At the DFT-r2SCAN level, BrF₅Sn₃ (P2₁/c) shows an energy above hull of 9 meV/atom, a cohesive energy of 3.87 eV/atom, a density of 5.01 g/cm³ and a formation energy with spin-orbit coupling of -2.139 eV/atom.
According to r²SCAN + SOC, GaLaMg (P6̄2m) (remark: The undoped crystal's own electrons and holes change the coefficient by 10 μV/K or more up to 10²⁰ per cm³ at 300 K, up to 10²¹ at 600 K and up to 10²¹ at 900 K, and the second set's often at heavier doping and lower temperature too. Those values, of which some even have their sign reversed, hang on the overlap, and on giving electrons and holes the same relaxation time. r2SCAN can close a real gap. HSE06 gives these bands no gap) has a undoped carriers of each sign (300 K) of 1.7e+20 per cm³, a undoped carriers of each sign (600 K) of 2.7e+20 per cm³ and a undoped carriers of each sign (900 K) of 4.7e+20 per cm³.
At the MACE-MPA-0 (machine-learned potential) level, B₄HfMg (P6/mmm) (periodic 1/1 multilayer) shows a shear modulus (Hill average) of 121.0 GPa, a Young's modulus (Hill average) of 288.3 GPa, an elastic constant C11 of 442.1 GPa, an elastic constant C12 of 48.48 GPa, an elastic constant C13 of 48.50 GPa and an elastic constant C33 of 263.2 GPa.
At the OFR2 level, CMo₂N₂Nb (Amm2) (remark: doubtful: it includes the strain energy of another functional's geometry) shows an energy of formation of -0.80 eV per atom.
According to r²SCAN+rVV10, LiPF (P-3m1) has a nearest neighbours (Li–F) of 1.87 Å and a nearest neighbours (P–P) of 2.23 Å.
At the DFT-r2SCAN level, Sc6MgNi2 (Immm) shows a states at the Fermi level of 1.23 per eV per atom.
According to DFT-r2SCAN, Au₄LaMgSc₂ (R3̄m) has an electrons per atom (filled shells, La 5d) of 2.3, a band centre from the Fermi level (filled shells, La 5d) of -2.20 eV, an electrons per atom (filled shells, La 4f) of 0.2, a band centre from the Fermi level (filled shells, La 4f) of -2.20 eV, an electrons per atom (filled shells, Sc 3d) of 1.9 and a band centre from the Fermi level (filled shells, Sc 3d) of -2.33 eV.
At the DFT-HSE06 level, the neutral P vacancy (V_P) in AsCaPSrZn (Cmc2₁) (30-atom supercell) shows a calculated widest gap near the Fermi level of 0.957 eV and a calculated gap between filled and empty levels of 0.000 eV.
According to r²SCAN+D3(BJ), Na₂O₆OsSr (Fm3̄m) has a volume of 15.1 Å³ per atom.
According to DFT-r2SCAN, AlCuHf (Amm2) has an electrons per atom (filled shells, Hf 5d) of 3.2, a band centre from the Fermi level (filled shells, Hf 5d) of -1.94 eV, an electrons per atom (filled shells, Cu 3d) of 9.7, a band centre from the Fermi level (filled shells, Cu 3d) of -3.49 eV, an electrons per atom (filled shells, Al 3p) of 2.5 and a band centre from the Fermi level (filled shells, Al 3p) of -3.42 eV.
According to r²SCAN shifted to the HSE06 gap, BrClO₂Pr₂ (P4mm) has a refractive index at 589 nm (across c) of 2.08 and a refractive index at 589 nm (along c) of 2.03.
At the DFT-HSE06 level, a (100)-oriented EuKO₃Pd surface (C2/m) (12.6 Å thin film) (remark: doubtful: it includes the strain energy of another functional's geometry) shows a surface energy of 0.62 J/m².
According to DFT-r2SCAN, Hf₂HgPd₃ (P4mm) has a mean Bader charge (Hf) of 1.77 e, a mean Bader charge (Pd) of -0.95 e and a mean Bader charge (Hg) of -0.70 e.
According to DFT-r2SCAN, GaLi₂Mg (P4̄3m) has a least plasma energy over polarisations of 6.26 eV, a ratio of the second-greatest to the greatest of the three principal plasma energies of 1, a share of sunlight that a flat surface absorbs of 33 %, a transmittance of daylight through a film 10 nm thick of 32 %, a plasmonic quality −ε1/ε2 at 633 nm of 0.00 and a reflectance at 633 nm of 20 %.
At the r²SCAN with HSE06 band edges level, a Fe substitutional on Y (Fe_Y) in BiO₃Y (Pnma) (remark: further charges may be stable) shows a zero phonon line (hole capture at charge -1) of 2.12 eV, a relaxation energy (hole capture at charge -1) of 0.80 eV, a mean phonon energy (hole capture at charge -1) of 52 meV, an emission peak if radiative (hole capture at charge -1) of 1.32 eV and an emission width at 300 K (hole capture at charge -1) of 0.55 eV.
According to DFT-r2SCAN, Zr2IrPd (Amm2) has a mean interband ε2 from 800 to 2500 nm of 38.
At the DFT-r2SCAN level, Y2PtGe (P21/m) shows a mean Bader basin volume (Y) of 15.8 Å³, a mean Bader basin volume (Pt) of 30.8 Å³ and a mean Bader basin volume (Ge) of 28.9 Å³.
According to DFT-PBEsol, HfW (Fd3̄m) (remark: without LO-TO splitting) has a top optical phonon of 164 cm⁻¹.
According to DFT-r2SCAN, AlCo₄Ti (F4̄3m) has a calculated band gap of 0.00 eV.
According to DFT-r2SCAN, PrIr2B2 (Fddd) (remark: without LO-TO splitting) has a top optical phonon of 800 cm⁻¹.
At the DFT-r2SCAN level, GeHf (Cmcm) shows a net moment of 0.00 μB per atom.
According to DFT-HSE06, Ba2GaNpO6 (Fm-3m) has a calculated least direct gap of 2.86 eV.
According to DFT (LDA), SnPt2S2Se4 (P3m1) has a density of states within about 0.2 eV of the Fermi level of 0.116 states/eV per atom.
At the DFT-r2SCAN level, Al₄Ba₃O₉ (P1̄) shows a shear modulus of 33 GPa and a Young's modulus of 86 GPa.
At the r²SCAN shifted to the HSE06 gap level, BaKO₄Ta (I4mm) shows a refractive index at long wavelengths of 1.96, an electronic permittivity of 3.85, a refractive index at 589 nm of 2.01, a birefringence at long wavelengths of 0.061, a birefringence at 589 nm of 0.064 and a Abbe number of 31.
According to DFT-r2SCAN, L1₂-ordered AgPt₃ has a volume of 15.6 Å³ per atom. Experiment gives it a volume of 14.83 Å³/atom (diffraction).
At the DFT-r2SCAN level, Y4Ni3Ga16 (P4/mmm) shows a reflectance (450 nm) of 63 %, a reflectance (550 nm) of 62 %, a reflectance (633 nm) of 60 % and a reflectance (650 nm) of 61 %.
According to DFT-r2SCAN, Ba2YCu4O8 (Cmmm) has a bulk over shear modulus of 2.35, a longitudinal sound speed of 5.49 km/s, a transverse sound speed of 2.86 km/s, a mean sound speed of 3.20 km/s, a Debye temperature of 401 K and a minimum lattice thermal conductivity of 1.1 W/(m K). When it is measured, the Debye temperature is 350 K (Y-124, calorimetric).
According to TM, an atomically thin sheet of ClCrS (remark: doubtful) has an ionization potential of 6.57 eV.
According to DFT-r2SCAN, Ba₂In₂Pd (C2/m) has a states at the Fermi level of 0.74 per eV per atom.
According to DFT-r2SCAN, MnTiS3 (R-3) has a hole mass (in the ab plane) of 1.9 m_e and a hole mass (along c) of 1.1 m_e.
At the HSE06 + SOC level, Bi₂S₂Se (R3̄m) shows a undoped conductivity over relaxation time (a, 300 K) of 1.3e-05 ×10¹⁸ per Ω m s, a undoped conductivity over relaxation time (a, 600 K) of 0.021 ×10¹⁸ per Ω m s, a undoped conductivity over relaxation time (a, 900 K) of 0.32 ×10¹⁸ per Ω m s, a undoped conductivity over relaxation time (c, 300 K) of 2.9e-06 ×10¹⁸ per Ω m s, a undoped conductivity over relaxation time (c, 600 K) of 0.0049 ×10¹⁸ per Ω m s and a undoped conductivity over relaxation time (c, 900 K) of 0.070 ×10¹⁸ per Ω m s.